When trigonal Sr3Ag2Zn2P4 (P-3m1, trigonal) is calculated with r²SCAN, the DOS within ~0.4 eV of EF is 0.061 states/eV per atom, the arithmetic mean of the Voigt and Reuss shear moduli is 40.67 GPa, the isotropic Young's modulus in the Voigt–Reuss–Hill (VRH) scheme is 100.8 GPa, the C11 is 134.2 GPa, the C12 is 44.96 GPa and the C13 is 32.00 GPa.
We ran r²SCAN on orthorhombic La2Co2NiPt (Pmna, orthorhombic) (2/2 superlattice) and found that its DOS within ~0.4 eV of EF is 0.802 states/eV per atom, its spin polarization around the Fermi energy is -24.02 % and its maximum atom-resolved spin moment is 1.424 Bohr magnetons.
We ran WC on S_C in orthorhombic Hf3AlC (Cmcm, orthorhombic) (substituted fraction x = 1/6) and found that its DOS within ~0.4 eV of EF is 0.577 states/eV per atom.
We ran r2SCAN+rVV10 on monoclinic Sc6InBi2S3 (C2/m, monoclinic) and found that its DOS within ~0.4 eV of EF is 0.599 states/eV per atom.
When a neutral Ca interstitial in BaCaCu2Si2 (P-3m1) (24-atom cell) is calculated with r²SCAN, the DOS within ~0.4 eV of EF is 0.468 states/eV per atom.
We ran HSE12s on V_Zn^0 in rhombohedral Sc4Rh2CuZn (R-3m, rhombohedral) (periodic cell with 32 atoms) and found that its DOS within ~0.4 eV of EF is 0.544 states/eV per atom.
We ran PBEsol on hcp Ir (P63/mmc) and found that its DOS within ~0.4 eV of EF is 1.190 states/eV per atom, its arithmetic mean of the Voigt and Reuss shear moduli is 160.2 GPa, its isotropic Young's modulus in the Voigt–Reuss–Hill (VRH) scheme is 422.4 GPa, its C11 is 662.7 GPa, its C12 is 230.6 GPa and its C13 is 260.7 GPa. Experiment gives Ir (Fm-3m) a Young's modulus of 528 GPa. Experiment gives Ir (fcc, Fm-3m) a shear modulus of 210 GPa.
We ran r²SCAN on tetragonal Ta5AlSi2 (I4/mcm, tetragonal) and found that its DOS within ~0.4 eV of EF is 0.258 states/eV per atom.
When monoclinic TaVSi6C8 (Pm, monoclinic) (under uniaxial strain of +3% in the [100] direction) is calculated with r²SCAN, the DOS within ~0.4 eV of EF is 0.192 states/eV per atom, the spin polarization around the Fermi energy is 3.25 %, the maximum atom-resolved spin moment is 0.815 Bohr magnetons, the energy difference ΔE with respect to the unstrained lattice is 12.40 meV per atom and the uniaxial stress (+ tensile, − compressive) is 11.98 GPa.
When ZrMo5C6 (P4/mmm) is calculated with WC, the DOS within ~0.4 eV of EF is 0.570 states/eV per atom.
When Ta4Rh4As3P (Pm) is calculated with WC, the DOS within ~0.4 eV of EF is 0.568 states/eV per atom.
When Ge_Al^0 in hexagonal Y3PtAl3Ge2 (P-62m, hexagonal) (periodic cell with 27 atoms) is calculated with HISS+SOC, the DOS within ~0.4 eV of EF is 0.304 states/eV per atom.
When orthorhombic HfZrV6Ge4 (Amm2, orthorhombic) (biaxial ε∥ = +2.4%, (001) plane) is calculated with r2SCAN+D3(BJ) (remark: doubtful: the average over energy may be far from the value at the Fermi level itself, and can even change the other way), the DOS within ~0.4 eV of EF is 0.536 states/eV per atom.
We ran r²SCAN on Fe_Ga in rhombohedral MnGa4 (R-3m, rhombohedral) (substituted fraction x = 1/24) and found that its DOS within ~0.4 eV of EF is 0.295 states/eV per atom, its spin polarization around the Fermi energy is -14.94 %, its total spin magnetic moment of the cell is 2.667 Bohr magnetons and its maximum atom-resolved spin moment is 2.791 Bohr magnetons.
We ran PBEsol on monoclinic In4HgSeTe2 (P2/m, monoclinic) and found that its DOS within ~0.4 eV of EF is 0.379 states/eV per atom.
When Cu2Sn2As2PSb (P1) is calculated with PBEsol, the DOS within ~0.4 eV of EF is 0.418 states/eV per atom and the excess enthalpy over a mechanical mixture of C2 Cu2Sn2P3Sb and C2 Cu2Sn2As3Sb is -0.916 meV per atom.